Calculated properties

formula	space group	case	functional	remark	result	measured
YAgSn	P-62m, no. 189	-	r2SCAN	-	calculated E_gap with SO coupling 0.00 eV	-
Zr2N	I41/amd	-	PBEsol+SOC	-	average volume per atom 16.0 Å^3/atom	-
InAlAs (31.25% In)/InAlP (68.75% In) heterostructure on a (001) InP substrate	-	-	HSE06 with spin–orbit coupling	-	barrier height for electrons going from In0.3125Al0.6875As to In0.6875Al0.3125P -0.072 eV; barrier height for holes going from In0.3125Al0.6875As to In0.6875Al0.3125P 0.198 eV; calculated energy gap of In0.3125Al0.6875As 1.709 eV; calculated energy gap of In0.6875Al0.3125P 1.835 eV	-
LaZn2Al	Cmcm, no. 63	-	r2SCAN	-	K0 70 GPa	-
SrCdAg5	I-4m2	-	r²SCAN+D3(BJ)-ATM	doubtful	DOS near EF (about ±0.2 eV) 0.389 states/eV per atom	-
RhPdAgSn	F-43m	-	HSE06	-	calculated VBM–CBM gap 0.00 eV	-
Nb3MoGa2C2	P3m1, no. 156	-	r2SCAN	-	NN Mo–C separation 2.12 Å; NN Nb–C separation 2.18 Å; NN Mo–Ga separation 2.74 Å; NN Nb–Ga separation 2.81 Å	-
C32H34N4O10	P-1, no. 2	-	HSE06	-	calculated lowest direct bandgap 1.82 eV; calculated E_gap with SO coupling 1.78 eV	-
CaSb2F12	C2	-	r²SCAN+rVV10 and r²SCAN	-	second-order elastic constant C11 29.2 GPa; second-order elastic constant C12 11.3 GPa; second-order elastic constant C13 13.8 GPa; second-order elastic constant C22 29.5 GPa; second-order elastic constant C23 11.5 GPa; second-order elastic constant C33 44.7 GPa	-
HgSO4	Pmn21, no. 31	-	r²SCANh	-	average volume per atom 12.7 Å^3/atom	volume = 12.59 Å³/atom (diffraction)
RbCsAg2Au2P2	C2, no. 5	-	PET-OMat-S (machine-learned potential)	-	aggregate shear-wave velocity VS 0.897 km s⁻¹; Debye temperature from elastic constants 94.04 K	-
Cs2PuTa3O12	R-3m, no. 166	-	r²SCAN+U	-	maximum sphere-projected spin moment 1.26 μ_B	-
Nb3SBr4Cl3	P3m1, no. 156	wavelength: 355, thickness: 2000, diameter: 50, bias: 3, gap: HSE06, bands: semilocal	a photodiode's simulation (drift-diffusion, with HSE06's gap and AMSET on r²SCAN's bands)	-	photodiode 3 dB bandwidth 0.14 GHz; photodiode quantum efficiency (QE) at 355 nm 100 %; η × f_3dB 0.14 GHz; J_sat 4.8 A/cm²	-
AuSn2Sb	C2/m, no. 12	-	HSE06	-	average volume per atom 25.7 Å^3/atom	-
(1 1 1) Ti2Co6B surface	Fm-3m, no. 225	top layer TiCo3, then B	r2SCAN	-	Co magnetic moment (topmost sites, within atomic spheres) 1.28 μ_B; Ti magnetic moment (topmost sites, within atomic spheres) 0.78 μ_B	-
Na2MnP2O7	P-1, no. 2	-	r²SCAN+U	without LO-TO splitting	maximum zone-center phonon frequency (no LO-TO splitting) 1199 cm-1	-